Simulation summary

At the r2SCAN+rVV10 level, rhombohedral NaGdTe2 [R-3m] shows a m_e* (∥ ab) of 0.49 mₑ and an electron effective mass m_e* along the c direction of 0.71 mₑ.

At the r2SCAN level, Sc4Hf3TiN8 [R-3m] shows a ρλ along the worst axis of 12.9 ×10⁻¹⁶ Ω m².

At the r2SCAN+rVV10 level, trigonal Nb2VTe4Se2 [P3m1] shows a mean atoms-in-molecules (AIM) charge on Nb of 1.18 e, a mean atoms-in-molecules (AIM) charge on V of 1.39 e, a mean atoms-in-molecules (AIM) charge on Te of -0.57 e and a mean atoms-in-molecules (AIM) charge on Se of -0.73 e.

According to MACE-MPA-0 (machine-learned potential), trigonal Zr27O49 [P3m1] (+1.6% biaxial strain in (11-20), no Poisson relaxation) has an energy relative to the unstrained structure of 7.418 meV/atom and a direction-averaged in-plane stress σ_ip (positive for tension) of 5.663 GPa.

At the r2SCAN level, a neutral Cu-on-Nb antisite in Nb2Co3Cu [R-3m] (24-atom cell) shows a density of states within about 0.4 eV of the Fermi energy of 0.861 states/eV per atom, a spin polarization around the Fermi energy of 0.32 %, a net μ_spin per cell of 21.71 Bohr magnetons and a largest single-site spin moment (m_max) of 1.762 Bohr magnetons.

According to r2SCAN, B2 TaRu has a real part of the relative permittivity at 633 nm of 8.8 and an imaginary part of the dielectric function at 633 nm of 13.

According to r2SCAN+rVV10, monoclinic Ba2SrB2S6 [C2/m] has an EFG tensor eigenvalue V_zz for Ba of 5.11 ×10²¹ V/m², a (V_xx − V_yy)/V_zz at the Ba site of 0.02, a magnitude of the Ba quadrupole coupling constant of 29.2 MHz, a max. NQR freq. (Ba) of 14.6 MHz, an EFG tensor eigenvalue V_zz for Sr of -5.50 ×10²¹ V/m² and a (V_xx − V_yy)/V_zz at the Sr site of 0.49.

At the r2SCAN level, orthorhombic Y2Co2Cu [Immm] (in the Y2Ir2Cu lattice) shows a density of states within about 0.2 eV of the Fermi energy of 0.884 states/eV per atom, a spin polarization around the Fermi energy of -41.44 % and a largest single-site spin moment (m_max) of 1.498 Bohr magnetons.

At the r2SCAN+rVV10 level, amorphous 74ZnO·26SnO2 (remark: a learned potential made the glass; this method failed its lab check; its conductivities tend to be low) shows a k_AF (T = 300 K) of 0.814 W/(m K) and a coefficient of thermal diffusivity at 300 K of 0.300 mm²/s.

At the r2SCAN+rVV10 level, hexagonal LaCl3 [P63/m] shows a F_vib including zero-point energy at 50 K of 29 meV/atom, a F_vib including zero-point energy at 100 K of 25 meV/atom, a F_vib including zero-point energy at 200 K of 6 meV/atom, a F_vib including zero-point energy at 298 K of -25 meV/atom, a F_vib including zero-point energy at 600 K of -161 meV/atom and a F_vib including zero-point energy at 1000 K of -402 meV/atom.

According to PET-OMat-S (machine-learned potential), rhombohedral YIr2Zn [R3m] has a frequency of the lowest Γ-point optical mode (negative values denote imaginary frequencies) of 74.73 cm⁻¹.

According to PBEsol, rhombohedral W2CoAl3 [R-3m] has a density of states within about 0.2 eV of the Fermi energy of 0.308 states/eV per atom.

At the r2SCAN+rVV10 level, La3GeBi [Cmcm] shows a μ_0M_s of 0.072 T and a spin polarisation at the Fermi level of -1 %.

According to r2SCAN, triclinic Hg2Cd2S2TeSe [P1] has a density ρ of 6.429 g/cc, a nearest-neighbor distance averaged over all atoms of 2.607 Å, an a of 7.512 Å, a cell parameter along the b axis of 7.517 Å and a c-axis length of 14.42 Å.

At the r2SCAN+rVV10 level, rhombohedral CeAgTeSe [R-3m] shows a 4d orbital population per Ag atom (occupied states) of 9.9, a centre of gravity of the occupied Ag 4d states with respect to the top of the valence band of -4.52 eV, a 5d orbital population per Ce atom (occupied states) of 1.8, a 4f orbital population per Ce atom (occupied states) of 1.2, a centre of gravity of the occupied Ce 4f states with respect to the top of the valence band of -0.33 eV and a 5s orbital population per Te atom (occupied states) of 1.7.

At the isotropic Eliashberg theory in r2SCAN level, hexagonal RbNb6S8 [P-6] shows a T_c (isotropic Migdal–Eliashberg) of 0.7 K.

According to HSE06, a fluorine-for-oxygen substitution in orthorhombic Ga2GeO5 [Cmcm] (8f site at (0, 0.31, 0.59)) has an E(+/0) - E_VBM of 4.53 eV and an E_CBM - E(+/0) of 0.02 eV.

At the LDA level, WC-type RuB shows a density of states within about 0.2 eV of the Fermi energy of 0.270 states/eV per atom and an average band velocity magnitude at E_F of 6.776 10⁵ m/s.

According to r2SCAN + SOC, electrons in BaAl4S7 [Pmn21] has a peak relaxation-time-normalized power factor at 300 K with S at least 100 μV K⁻¹ in absolute value of 4.6 ×10¹⁰ W/(m K² s) and a peak relaxation-time-normalized power factor at 600 K with S at least 100 μV K⁻¹ in absolute value of 23 ×10¹⁰ W/(m K² s).

At the r2SCAN level, tetragonal MgVPd2 [P4/mmm] shows a cell volume per atom of 15.2 Å³ per atom.

At the PBEsol level, tetragonal LaAg4Si2 [I4/mmm] shows a frequency of the lowest Γ-point optical mode (negative values denote imaginary frequencies) of -44.68 cm⁻¹.

At the r2SCAN+rVV10 level, monoclinic SbPS4 [P21] shows a cell volume per atom of 24.6 Å³ per atom. Measurements on SbPS4 (P-1) find a volume of 25.58 Å³/atom (293 K, diffraction).

At the r2SCAN level, tetragonal Be2SnSiAs4 [I-4] (at T = 600 K) shows a phonon frequency at which cumulative κ_lat reaches 50% of the total of 57 cm⁻¹ and a phonon frequency at which cumulative κ_lat reaches 90% of the total of 130 cm⁻¹.

According to r2SCAN+rVV10, RbLiTcCl6 [P-31c] has a conduction-band effective mass of 14.00 mₑ.

At the HSE06 level, orthorhombic RbAs [P212121] shows a calculated direct gap E_g^dir of 1.25 eV.

At the r2SCAN level, tetragonal Mg5Ag4Ge [P4/mmm] shows a ratio of absorption cross-section to particle volume for a small sphere suspended in water at wavelengths of 400 to 700 nm of 13 μm²/μm³ and a ratio of absorption cross-section to particle volume for a small sphere suspended in water at wavelengths of 700 to 1350 nm of 2.0 μm²/μm³.

At the r2SCAN level, tetragonal CaCo2Ga2 [I4/mmm] shows a 3d-projected local density of states at the Fermi level per eV per calcium atom of 0.12, a 3d-projected local density of states at the Fermi level per eV per cobalt atom of 0.30, a 4s-projected local density of states at the Fermi level per eV per gallium atom of 0.004 and a 4p-projected local density of states at the Fermi level per eV per gallium atom of 0.23.

At the HSE06 level, orthorhombic Tl2In2TeSe3 [Fmm2] shows a calculated energy gap of 1.01 eV.

According to r2SCAN, tetragonal LaNiIrGa2 [I-4m2] has a plasma frequency ω_p of 4.28 eV, an RMS Fermi velocity of 4.35 ×10⁵ m/s, a λ × ρ_0 of 13.2 ×10⁻¹⁶ Ω m², a ħω_p,min of 3.49 eV, a maximum plasma frequency of 5.54 eV and a product of resistivity and electron mean free path along the most favourable axis of 8.88 ×10⁻¹⁶ Ω m².

According to r2SCAN with HSE06 band edges, a lanthanum-for-calcium substitution in alpha-CaSiN2 (8c site (0.15, 0.23, 0.19), most favorable growth conditions for this defect) (remark: further charges may be stable) has a defect formation energy ΔH_D,q (q = +1, E_F = E_V) of -2.13 eV and a defect formation energy ΔH_D,q (q = -1, E_F = E_V) of 6.38 eV.

According to r2SCAN+rVV10, triclinic Am2(C2O4)3·6H2O [P-1] has a H–O nearest-neighbor distance of 0.97 Å, a C–O nearest-neighbor distance of 1.24 Å and an Am–O nearest-neighbor distance of 2.42 Å.

At the r2SCAN level, triclinic SrCuW2O8 [P-1] shows a W–O nearest-neighbor distance of 1.75 Å, a Cu–O nearest-neighbor distance of 1.89 Å and a Sr–O nearest-neighbor distance of 2.45 Å.